DFT results

With r2SCAN+rVV10, we obtain for TlFeTe2 in Fdd2 a total magnetic moment per atom of 0.00 μB/atom. With DFT (r2SCAN), we obtain for V6Cr5Ni in Immm a total magnetic moment per atom of 0.07 μB/atom. With DFT (r2SCAN), we obtain for Rb2Ni2CoS4 in Fmmm a total magnetic moment per atom of 0.11 μB/atom. Calculations on K3Hg2IrO6 in C2/m with DFT (r2SCAN) yield a total magnetic moment per atom of 0.00 μB/atom. Calculations on CeFe2H6 in P6/mmm with DFT (r2SCAN) yield a total magnetic moment per atom of 0.65 μB/atom. Calculations on MgHf2TiN4 in P-6m2 with DFT (r2SCAN) yield a total magnetic moment per atom of 0.00 μB/atom. With RPBE, we obtain for VMoO5 in P4/n (remark: in its own antiferromagnetic order) a total magnetic moment per atom of 0.00 μB/atom. Calculations on calcite-type vanadium(III) borate with hybrid DFT (HSE06) yield a total magnetic moment per atom of 0.40 μB/atom. When it is measured, the net moment is 0.362 μB/atom (from static magnetisation). With DFT (r2SCAN), we obtain for Na3In3OsO8 in R-3m a total magnetic moment per atom of 0.13 μB/atom. Calculations on Fe3MgSn2 in P6/mmm with DFT (PBEsol) yield a total magnetic moment per atom of 0.89 μB/atom. Calculations on Sn5VO3 in P21 with DFT (r2SCAN) yield a total magnetic moment per atom of 0.00 μB/atom. Calculations on MnSn3Te4 in Cmmm with r2SCAN+rVV10 yield a total magnetic moment per atom of 0.00 μB/atom. Calculations on V2RuIr in Amm2 with DFT (r2SCAN) yield a total magnetic moment per atom of 0.00 μB/atom. With vdW-DF-cx, we obtain for Y3Te4 in R-3m a total magnetic moment per atom of 0.00 μB/atom. With r2SCAN+U, we obtain for La3MnGa5O14 in P321 a total magnetic moment per atom of 0.00 μB/atom. Calculations on NiMn2GeO6 in R3 with r2SCAN+U yield a total magnetic moment per atom of 0.60 μB/atom.